DFT results

| crystal | space group | case | lab value | method | remark | result |
|---|---|---|---|---|---|---|
| Nb2FeB2 | P4/mbm, No. 127 | - | - | DFT-r2SCAN | - | max. atomic-sphere spin moment m_s 2.34 μB; mean spin splitting ⟨ΔE_s⟩ of the filled bands (topmost 1 eV) 0.037 eV; average spin splitting in the lowest 1 eV of unoccupied states 0.060 eV; maximal spin polarization P of the charge current 0.0 %; altermagnetic stabilisation energy, min E_other − min E_AM 19 meV per magnetic atom |
| dizirconium silicide | P-62m, No. 189 | - | - | DFT-r2SCAN | - | unscreened Drude plasma energy 2.76 eV; lowest unscreened intraband plasma energy over electric-field directions 1.89 eV; lowest plasmon frequency 17.26 eV; plasmonic figure of merit −ε′/ε″ at 633 nm 0.25; absorptance averaged over the solar spectrum in the opaque limit 45 %; visible light transmission (VLT) through a 10 nm film 30 % |
| TiNbWN3 | P-6 | - | - | DFT-r2SCAN | - | calculated energy gap 0.00 eV |
| germanium telluride | P2_12_12_1, No. 19 | ultrathin sheet, 1 monolayer | - | rev-vdW-DF2 | - | cleavage energy 0.34 J/m^2 |
| amorphous Ta72W28 oxide | - | - | - | r2SCAN+rVV10 | a learned potential made the glass; this method failed its lab check; its conductivities tend to be low | Allen–Feldman thermal conductivity κ_AF at T = 600 K 0.674 W/m·K |
| Ge2H12B2N2 | P2_1/c, No. 14 | at 3 GPa | - | LAK | - | m_e* 0.58 mₑ |
| C3H12GaN | R3m, No. 160 | - | - | DFT (LDA) | doubtful | m_e* 1.81 mₑ |
| MoPd7 | I4/mmm | - | - | DFT-r2SCAN | - | free-carrier plasma frequency 3.83 eV; Fermi velocity v_F (rms) 3.25 ×10⁵ m/s; figure of merit ρ_0λ 12.2 ×10⁻¹⁶ Ω m²; lowest Drude plasma frequency 3.49 eV; largest principal value of ω_p 3.98 eV; ρλ along the most favorable axis 11.4 ×10⁻¹⁶ Ω m² |
| Ba2AcUO6 | P21/c | - | - | r2SCAN+U | - | number of electrons in occupied 6d states per U atom 1.6; U 6d-band center vs. VBM (occupied states) -3.68 eV; number of electrons in occupied 5f states per U atom 2.6; U 5f-band center vs. VBM (occupied states) -1.51 eV; number of electrons in occupied 2p states per O atom 4.8; O 2p-band center vs. VBM (occupied states) -2.70 eV |
| LuMnSi | Pnma | - | volume 17.65 Å³/atom (diffraction) | DFT-r2SCAN | - | mean atomic volume 17.9 Å3/atom |
| La4Ga4SeS | C2/m, No. 12 | - | - | r2SCAN+rVV10 | - | mean atomic volume 25.0 Å3/atom |
| hexagonal MoTe2(0001)/hexagonal MoS2(0001) heterointerface | - | - | the interface of MoTe2 with MoS2: valence band offset 0.9 eV (in size, atomically thin van der Waals heterostructure, XPS and UV-Vis absorption), conduction band offset 0.46 eV (in size, atomically thin van der Waals heterostructure, XPS and UV-Vis absorption) | r2SCAN+rVV10 with HSE06 band edges | - | valence band offset of MoTe2 with respect to MoS2 0.364 eV; conduction band offset of MoTe2 with respect to MoS2 0.126 eV |
| vacancy-ordered double perovskite potassium hexachlorostannate | Fm-3m, No. 225 | - | density 2.71 g/cm³ (cubic), formation enthalpy -362.9 kcal/mol (single crystal) | r2SCAN+rVV10 | - | hull distance 6 meV per atom; E_coh per atom 3.25 eV/atom; density 2.82 g cm⁻³; formation energy with SOC -1.787 eV/atom |
| Ni5B2 | Cmmm, No. 65 | spin-polarized, FM | - | DFT-HSE06 | doubtful | mean atomic volume 9.6 Å3/atom |
| AgCdAlTe3 | C2221 | - | - | r2SCAN+rVV10 | - | ΔE_f -0.43 eV/atom |
| Bi2Te7Cl8 | P-1 | - | - | r2SCAN+rVV10 | - | shear modulus of elasticity 10.8 GPa; elastic modulus 28.0 GPa; ν 0.29; density 5.11 g cm⁻³; bulk modulus under hydrostatic loading 22.4 GPa; universal elastic anisotropy (A_U) 0.68 |
| K2LiMnCl5 | Cmc2_1, No. 36 | - | - | r2SCAN+U+rVV10 | - | magnetic moment 0.00 Bohr magnetons per atom |
| orthorhombic lutetium molybdate | - | Zr-for-Lu substitution, growth conditions most conducive to defect formation | - | r2SCAN with HSE06 band edges | further charges may be stable | energy of defect formation with the Fermi level at the gap centre -0.62 eV |
| Cm2SeCl4 | C2/c, No. 15 | - | - | r2SCAN+rVV10 | - | calculated lowest direct bandgap 2.81 eV |
| Rh(001) on PbWO4(101) (scheelite structure) | - | - | - | r2SCAN+rVV10 | this method failed a lab check: a work of adhesion's change between two substrates | reversible work per unit area to separate the interface into two free surfaces 1.02 J/m^2; work of adhesion (lesser of the work of separation and twice the metal surface energy) 1.02 J/m^2; wetting angle 132 deg |
| tantalum nitride | I4_1md, No. 109 | - | - | HSE06 + spin-orbit coupling | - | σ_a/τ (undoped, 600 K) 0.0061 ×10¹⁸ per Ω m s; σ_a/τ (undoped, 900 K) 0.13 ×10¹⁸ per Ω m s; conductivity-to-relaxation-time ratio (undoped, c direction, 600 K) 0.0038 ×10¹⁸ per Ω m s; conductivity-to-relaxation-time ratio (undoped, c direction, 900 K) 0.078 ×10¹⁸ per Ω m s |
| HgCd2S3 | Cmc21 | - | - | r2SCAN+rVV10 | - | bulk modulus 62 GPa |
| SrGaBi | Pnma, No. 62 | - | - | r2SCAN+rVV10 | - | C11 46.4 GPa; C12 23.9 GPa; C13 27.8 GPa; C22 61.0 GPa; C23 24.6 GPa; C33 57.5 GPa |
| LaAlN2 | Pna2_1, No. 33 | - | - | DFT-r2SCAN | - | density 5.35 g cm⁻³; E_coh per atom 5.75 eV/atom |
| hexagonal barium bromide | P-62m, No. 189 | mobile holes (h⁺) | - | r2SCAN + spin-orbit coupling | - | Seebeck coefficient α for a doping density of 1e+18/cm³ at 600 K 728 μV K⁻¹; Seebeck coefficient α for a doping density of 1e+19/cm³ at 600 K 529 μV K⁻¹; Seebeck coefficient α for a doping density of 1e+20/cm³ at 600 K 332 μV K⁻¹; Seebeck coefficient α for a doping density of 1e+21/cm³ at 600 K 142 μV K⁻¹ |
| Cr3FeAl4 | P4/mmm, No. 123 | - | - | PET-OMat-S (machine-learned potential) | not the ground state | ΔE_f -0.09 eV/atom |
| IrTeSe4 | C2/m | - | - | r2SCAN+rVV10 | - | L* value 78; CIELAB red-green coordinate a* 0.00; b* value 2; chroma C* 2 |
| Zr4MoC5 | R-3m, No. 166 | - | - | DFT-r2SCAN | - | ΔE_f -0.78 eV/atom |
| YTiInAl | P4mm, No. 99 | - | - | r2SCAN+D3(BJ)-ATM | not the ground state | calculated energy gap 0.00 eV |
| BaMgIn2 | Fm-3m, No. 225 | - | - | DFT (LDA) | - | mean atomic volume 27.6 Å3/atom |
| Sr2BiAmO6 | P2_1/c, No. 14 | - | - | DFT-r2SCAN | - | hole mass 11° off the c-axis 1.9 mₑ; b-axis hole mass m_h,b 2.6 mₑ; m* of holes at 11° from the normal to (100) 5.3 mₑ |
| Na2UMoO6 | P2_1/c, No. 14 | - | - | r2SCAN+U | - | hull distance 81 meV per atom; density 6.24 g cm⁻³ |